First-principles data

formula & space group & system & theory & remark & result & lab value \\
\hline
Si with 8% Ge, doped with 10^19.5 cm⁻³ Ga, grown at 900 °C & - & - & HSE (25% exact exchange in Si, 33% in Ge) defect energies with mass action & - & log₁₀ of the free-hole density nh in cm⁻³ 19.50; dopant supersaturation -0.0627 eV & - \\
orthorhombic CdLi₄N₂ & Immm, orthorhombic & - & r2SCAN & - & V/N 14.2 Å³/atom & - \\
Janus SSeSn & - & - & r2SCAN+D3(BJ) & - & V/N 24.6 Å³/atom & - \\
monoclinic MnOPb₈ & C2/m, monoclinic & - & r2SCAN & - & ρ 10.42 g cm⁻³; ΔE vs. competing phases 36 meV atom⁻¹; cohesive energy Ec 3.21 eV per atom; electronic density of states at the Fermi level N(EF) 0.43 per eV per atom & - \\
rhombohedral AlAs₆Ga₅ & R3, rhombohedral & neutral Ga_Al, 48-atom simulation cell, with respect to the elemental phases & r2SCAN+rVV10 & doubtful: it includes the strain energy of another functional's geometry & formation energy E_f 0.34 eV & - \\
α-OSn & P4/nmm, tetragonal & nanosheet, 3-layer-thick film & PBE+D3(BJ) & - & energy of cleavage 0.57 J m-2 & - \\
In5Al2P2As5 & R3m & +2% uniaxial strain along [0001], other dimensions held & PBEsol & - & ΔE vs. the undeformed cell 3.754 meV atom⁻¹; stress along the uniaxial loading direction (positive for tension) 2.308 GPa & - \\
monoclinic HgO₆V₂ & C2/m, monoclinic & - & HSE06 & - & calculated minimum direct energy gap 3.30 eV & - \\
β-GaInO₃ & - & - & PBE & doubtful: it includes the strain energy of another functional's geometry & formation energy per atom -1.64 eV per atom & - \\
LuZnAl & P-6m2 & - & r2SCAN & - & net magnetization 0.00 Bohr magnetons per atom & - \\
orthorhombic Lu₂Mo₃O₁₂ & Pbcn, orthorhombic & - & r2SCAN & without LO-TO splitting & top zone-centre optical mode 996 cm-1 & - \\
tetragonal GeS2 & I-42d & - & HSEsol & - & formation energy per atom -0.38 eV per atom & GeS2 (phase not stated): formation enthalpy -0.4332 eV/atom (298 K) \\
AsIn & - & pressure: 4.5 GPa & PBE & - & V/N 27.4 Å³/atom & AsIn (F-43m) at ambient pressure: volume 27.79 Å³/atom (diffraction) \\
tetragonal La₃Ni₄O₂P₄ & I4/mmm, tetragonal & - & PBEsol+DMFT at 600 K with a fixed double counting & - & relative DMFT spectral weight of the magnetic ions at the poorer gap edge (taken as 0 for no gap or a gap set by a wide band) 0.0 % & - \\
tetragonal PbTiO3 & P4mm & -0.8% biaxial strain in the (001) plane & PBEsol & without LO-TO splitting & top zone-centre optical mode 706 cm-1 & unstrained PbTiO3 (tetragonal, P4mm): highest zone-centre phonon 794 cm⁻¹ (single crystal, A1(LO3) mode, Raman) \\
triclinic C₂O₄Pb & P1̄, triclinic & - & r2SCAN+rVV10 & - & net magnetization 0.00 Bohr magnetons per atom & - \\